Computed values

According to r²SCAN, orthorhombic Sr₃Pd₂Cu₃ (#63) has an electronic density of states at the Fermi level N(E_F) of 0.35 per eV per atom. At the HSE06 level, tungsten on the tantalum site in monoclinic LaTa₃O₉ (#12) (site 4i at 0.25 0 0.73) (remark: further charges may be stable) shows a (0/+1) CTL above the VBM of 3.31 eV and a donor ionization energy (0/+1) of 0.48 eV. At the r²SCAN+rVV10 level, amorphous Si87Al13 oxynitride with 6% N (remark: a learned potential made the glass; this method failed its lab check; its conductivities tend to be low) shows a harmonic Allen-Feldman heat conductivity at 300 K of 0.955 W/mK and a coefficient of thermal diffusivity at 300 K of 0.538 mm²/s. According to r²SCAN, against HSE06's band edges, interstitial Ni in Ca3MgO4 (Cmmm) has a donor energy level below the bottom of the conduction band of 2.46 eV and a min(E_T − E_V, E_C − E_T) for the deepest defect level of 2.46 eV. According to r²SCAN, monoclinic LaTa₂O₆ (#12) has an ε_2^inter(3 eV) of 1.2 and an ε_2^inter(5 eV) of 1.2. At the r²SCAN level, wurtzite-derived cadmium germanium nitride shows a Frohlich constant for electrons of 0.423, a polaron binding energy E_pol (electron) of 31 meV, an electron polaron mass of 0.17 m_0 and an average LO phonon energy of 72 meV. At the r²SCAN with HSE06 band edges level, nickel on the copper site in orthorhombic BiCuPdSe₃ (#19) (remark: further charges may be stable) shows an unpaired-spin count for q = +1 of 2, an unpaired-spin count for q = 0 of 1 and an unpaired-spin count for q = -1 of 0.00. According to r²SCAN+rVV10, cubic RaPb₃Br₈ (#221) has a minimum lead–bromine bond distance d_min of 3.19 angstrom and a minimum radium–bromine bond distance d_min of 3.33 angstrom. At the r²SCAN+rVV10 level, triclinic CrMoTe₄ (#1) shows an average Bader volume per Cr atom of 11.7 Å^3, an average Bader volume per Mo atom of 16.3 Å^3 and an average Bader volume per Te atom of 32.2 Å^3. According to HSE06, monoclinic Cu₃TiO₄ (#10) has an ion-clamped dielectric constant of 5.94, an index of refraction (n) of 2.44, a birefringence δ of 0.286, a sub-gap reflectivity R of 0.175 and an α_el of 13.6 Å³ per formula unit. According to r²SCAN, V5Fe (Cmmm) has a mass per unit volume of 6.80 g/cc. According to PBEsol, orthorhombic CsNaMgPb (#40) (-1.5% uniaxial strain along [001]) (remark: doubtful: the average over energy may be far from the value at the Fermi level itself, and can even change the other way) has a D(E) averaged from about 0.2 eV below to about 0.2 eV above E_F of 0.367 states/eV per atom. According to r²SCAN, hexagonal Y₄SnGeN₂ (#187) has an ε_2^inter(0.5 eV) of 31, an ε_2^inter(0.75 eV) of 26, an ε_2^inter(1 eV) of 25, an ε_2^inter(1.25 eV) of 28, an ε_2^inter(1.5 eV) of 22 and an ε_2^inter(2 eV) of 11. At the vdW-DF2 level, monoclinic chlorate of potash (#11) shows a formation energy from the elements of -0.78 eV per atom. Experimentally, it has a formation enthalpy of -397.7 kJ/mol, or -0.8244 eV/atom (298.15 K, National Bureau of Standards evaluation of thermochemical measurements). According to r²SCAN+U, triclinic Co(SO₄)₂ (#1) has an electron effective mass for density of states calculations of 11 m_0, a conduction-band effective DOS at 300 K of 9.7e+20 cm⁻³, an energy separation to the next conduction band of the same spin of 0.07 eV, an energy separation to the opposite-spin conduction band minimum of 0.82 eV, a hole effective mass m_p* of 21 m_0 and a hole density-of-states effective mass of 9.3 m_0. According to r²SCAN with HSE06 band edges, nitrogen on the sulfur site in monoclinic Ga₄SnS₇ (#7) (site 2a at 0.22 0.24 0.93, in the growth that favours it most) (remark: further charges may be stable) has a formation energy in the 0 charge state with the Fermi level at the valence band maximum of 2.33 eV and a formation energy in the -1 charge state with the Fermi level at the valence band maximum of 3.10 eV. According to HSE06, orthorhombic Sr₃CaGe₂O₈ (#38) has a cell volume per atom of 12.7 Å³ per atom. At the r²SCAN + spin-orbit coupling level, Fr3As2Br9 (P-3m1) shows a band gap E_g including spin-orbit coupling (r2SCAN) of 2.13 eV. At the r²SCAN level, orthorhombic Ti₄Mn₃Co (#47) shows a 3d-projected electron count per Ti site in the occupied bands of 3.0, a centroid of the occupied Ti 3d PDOS (E_F = 0) of -1.88 eV, a 3d-projected electron count per Mn site in the occupied bands of 5.9, a centroid of the occupied Mn 3d PDOS (E_F = 0) of -1.93 eV, a 3d-projected electron count per Co site in the occupied bands of 7.8 and a centroid of the occupied Co 3d PDOS (E_F = 0) of -2.49 eV. At the r²SCAN level, hexagonal BaHOI (#186) shows a formation energy from the elements of -2.09 eV per atom. At the r²SCAN level, Sr2MgIn (Cmcm) shows a bulk modulus K of 27 GPa. According to rSCAN, tetragonal Ca₂Li₅Al₂ (#123) (remark: doubtful: it includes the strain energy of another functional's geometry) has a formation energy from the elements of -0.02 eV per atom. According to r²SCAN, defect chalcopyrite HgAl₂Se₄ (#82) has a low-frequency dielectric constant of 11.0. According to r²SCAN+rVV10, C12H14CoN4O4S2 (P-1) has an onset of opposite-spin states below the top of the valence band of 0.58 eV and an energy separation between the spin-up and spin-down conduction band minima of 0.23 eV.